Calculated properties

crystal, space group, system, theory, result, measured
CsPbBr3, I4/mcm, "(100) surface, 8.1 Å film", PBE+D3, E_vac − E_VBM 5.9 eV, "CsPbBr3 (perovskite, Pnma): surface ionisation energy 5.5 eV (film, ultraviolet photoelectron spectroscopy)"
B1 SrSe, -, -, PBEsol, isotropic shear modulus μ (Hill approximation) 29.27 GPa; Young's modulus E in the Hill approximation 72.32 GPa; C11 107.0 GPa; C12 14.83 GPa; C44 21.42 GPa; isotropic Poisson ratio (VRH) 0.235, -
Cd2B5O9I·H2O, #1, -, PBEsol, average volume per atom 11 Å^3/atom, -
Li2CdB2, #187, -, r2SCAN, net magnetization 0.0 μB per atom, -
RbCd4Sb3, #63, -, r²SCAN+rVV10, average volume per atom 31 Å^3/atom, -
Cu3TiO4, #58, -, r2SCAN, average volume per atom 12 Å^3/atom, -
MoAlB MAB phase, -, -, "r²SCAN, for the best-conducting or the mean polarisation", lowest plasmon excitation energy (polarization-averaged or polarized along the best-conducting direction) 23.04 eV, -
Lu2RhIn8, P4/mmm, -, r2SCAN, average volume per atom 23 Å^3/atom, -